{"formula": "Nb2O2(Se2O5)(SeO3)2", "sg": "Pc", "case": "Mo on Nb's site, site 2a at 0 0.0 0", "xc": "r2SCAN with HSE06 band edges", "emission width at 300 K (hole capture at charge 0) [eV]": 0.66}
{"formula": "MgNiF6", "sg": "R-3", "xc": "r2SCAN+U", "rms displacement along one axis at 298 K (Mg) [Å]": 0.087, "rms displacement along one axis at 298 K (Ni) [Å]": 0.073, "rms displacement along one axis at 298 K (F) [Å]": 0.103}
{"formula": "AgAu₄Bi", "sg": "No. 216", "xc": "r2SCAN", "permittivity at 633 nm (ε1)": -2.4, "permittivity at 633 nm (ε2)": 18}
{"formula": "Ti5Te4", "sg": "I4/m", "xc": "r2SCAN", "percent change of axes for 1 percent of volume (a)": 0.23, "percent change of axes for 1 percent of volume (c)": 0.54}
{"formula": "ScVO₄", "sg": "No. 63", "case": "Va(V), in the growth that favours it most", "xc": "r2SCAN with HSE06 band edges", "remark": "further charges may be stable", "formation energy with Fermi level at valence band top (charge +2) [eV]": 2.43, "formation energy with Fermi level at valence band top (charge +1) [eV]": 4.16, "formation energy with Fermi level at valence band top (charge 0) [eV]": 5.95, "formation energy with Fermi level at valence band top (charge -1) [eV]": 8.51, "formation energy with Fermi level at valence band top (charge -2) [eV]": 11.32}
{"formula": "ordered inverse spinel Li₂FeCl₄", "xc": "r2SCAN+U", "hole mass (along b) [m_e]": 8.8}
{"formula": "Li2Mn3AlO8", "sg": "C2/m", "xc": "r2SCAN+U", "mean electron effective mass [m_e]": 2.10}
{"formula": "Ta2NbIr3Ga3", "sg": "Ama2", "xc": "PET-OMat-S (machine-learned potential)", "shear modulus (Hill average) [GPa]": 89.70, "Young's modulus (Hill average) [GPa]": 234.7, "highest zone-centre vibration of the computed cell [cm⁻¹]": 231.8, "energy relative to the Amm2 order with 0% unlike pairs [meV/atom]": 0.465, "Poisson's ratio (Hill average)": 0.308, "longitudinal speed of sound in a polycrystal [km/s]": 4.724}
{"formula": "NaBaUN3", "sg": "C2/c", "xc": "r2SCAN", "electron mass (at 9° from [10−1]) [m_e]": 2.3, "electron mass (along b) [m_e]": 3.6, "electron mass (at 9° from [101]) [m_e]": 7.0}
{"formula": "B2 ScCd", "sg": "Pm-3m", "xc": "r2SCAN", "vibrational free energy (50 K) [meV/atom]": 23, "vibrational free energy (100 K) [meV/atom]": 17, "vibrational free energy (200 K) [meV/atom]": -7, "vibrational free energy (298 K) [meV/atom]": -44, "vibrational free energy (600 K) [meV/atom]": -199, "vibrational free energy (1000 K) [meV/atom]": -464}
{"formula": "Ba₂EuReO₆", "sg": "No. 225", "xc": "r2SCAN", "sizes of spin moments (with spin-orbit coupling, Eu) [μB]": 6.24, "sizes of spin moments (with spin-orbit coupling, Re) [μB]": 0.66, "net spin moment (with spin-orbit coupling) [μB per formula unit]": 7.91}
{"formula": "Pb₃ZrTi₂O₉", "sg": "No. 25", "case": "v(Zr), in the growth that favours it most", "xc": "r2SCAN with HSE06 band edges", "remark": "further charges may be stable", "formation energy with Fermi level at valence band top (charge 0) [eV]": 4.72, "formation energy with Fermi level at valence band top (charge -1) [eV]": 5.49, "formation energy with Fermi level at valence band top (charge -2) [eV]": 5.87, "formation energy with Fermi level at valence band top (charge -4) [eV]": 7.08}
{"formula": "Hf₃V₈Al", "sg": "No. 160", "xc": "r2SCAN", "field gradient Vzz (Al) [×10²¹ V/m²]": 0.10, "field gradient's asymmetry (Al)": 0.52, "quadrupole coupling size (Al) [MHz]": 0.367, "highest NQR line (Al) [MHz]": 0.105}
{"formula": "RuPtIn₂", "sg": "No. 225", "xc": "r2SCAN+rVV10", "bulk modulus [GPa]": 175}
{"formula": "a-Ho₀.₉Ta₀.₁O₁.₆/4H-SiC interface", "xc": "r2SCAN", "remark": "a learned potential made the glass", "insulator density [g/cm³]": 8.395, "insulator's optical permittivity": 3.796}
{"formula": "La₃GaO₆", "sg": "No. 36", "case": "Laᵢ", "xc": "HSE06", "transition level above valence band (+3/+1) [eV]": 3.05, "transition level below conduction band (+3/+1) [eV]": 2.43}
{"formula": "La₃Co₇Al₂", "sg": "No. 166", "xc": "r2SCAN", "electrons per atom (filled shells, La 5d)": 2.6, "band centre from the Fermi level (filled shells, La 5d) [eV]": -2.42, "electrons per atom (filled shells, La 4f)": 0.2, "band centre from the Fermi level (filled shells, La 4f) [eV]": -1.63, "electrons per atom (filled shells, Co 3d)": 7.8, "band centre from the Fermi level (filled shells, Co 3d) [eV]": -2.11}
{"formula": "Cs₂Tl₂MgBr₆", "sg": "No. 12", "xc": "r2SCAN+rVV10", "mean electron effective mass [m_e]": 0.71}
{"formula": "TiCuAl₄", "sg": "No. 38", "xc": "SevenNet-l3i5 (machine-learned potential)", "bulk modulus [GPa]": 99}
{"formula": "amorphous SiYOx (Si:Y = 63:37)", "xc": "r2SCAN+rVV10", "remark": "a learned potential made the glass; this method failed its lab check; its conductivities tend to be low", "Allen-Feldman thermal conductivity (600 K) [W/(m K)]": 0.861}
{"formula": "CeMnPuO6", "sg": "P42nm", "xc": "r2SCAN+U", "other spins edge below the valence band top [eV]": 1.25, "other spins edge above the conduction band bottom [eV]": 0.50}
{"formula": "SrCa2Se3", "sg": "P-3m1", "case": "at 600 K", "xc": "r2SCAN+rVV10", "cubic forces at classical thermal displacements percent of harmonic": 26, "four phonon percent of heat carrying phonons scattering": 20, "tunnelling percent of conductivity": 5}
{"formula": "LiVTe₂", "sg": "No. 194", "case": "-1% biaxial strain in the (0001) plane", "xc": "LDA", "lowest optical phonon at the zone centre (negative if imaginary) [cm⁻¹]": 37.60}
{"formula": "Ti3PdC", "sg": "Cmcm", "xc": "r2SCAN", "states at the Fermi level per eV per atom of its element (Ti 3d)": 0.74, "states at the Fermi level per eV per atom of its element (Pd 4d)": 0.19, "states at the Fermi level per eV per atom of its element (C 2p)": 0.056}
{"formula": "MoP₂", "sg": "No. 36", "case": "+2% biaxial strain in the (100) plane", "xc": "PBEsol", "lowest optical phonon at the zone centre (negative if imaginary) [cm⁻¹]": 208.1}
{"formula": "P6/mmm LaGa2(10-12) on P-4m2 AlGaAs2(100) [zincblende (110)]", "xc": "r2SCAN+rVV10", "remark": "this method failed a lab check: work of separation", "work of separation [J/m²]": 1.53}
{"formula": "AuF4", "sg": "Fdd2", "xc": "r2SCAN", "bulk modulus [GPa]": 30}
{"formula": "ScIrCoGa", "sg": "No. 216", "xc": "r2SCAN", "bulk modulus [GPa]": 186}
{"formula": "ZrO2", "case": "Co migration by the interstitial mechanism, monoclinic, charge +3, unpaired electrons: 2", "xc": "RPA+ on HSE06's orbitals", "remark": "If the spin changes on the way, to 4 unpaired electrons, the barrier in r2SCAN could be as low as 2.93 eV; this method missed its lab check", "migration barrier (within the (1 0 0) plane) [eV]": 3.08}
{"formula": "Sr2Au3Ga", "sg": "Pmm2", "case": "neutral Au vacancy (next to 1 Au and 2 Ga), 24-atom cell, from the pure elements", "xc": "r2SCAN", "formation energy [eV]": 1.5}
{"formula": "Zr₂PdSb₃", "sg": "No. 115", "xc": "HISS", "volume [Å³/atom]": 22}
{"formula": "hcp Re", "xc": "rev-vdW-DF2", "volume [Å³/atom]": 15, "experimental value": "volume 14.71 Å³/atom (diffraction)"}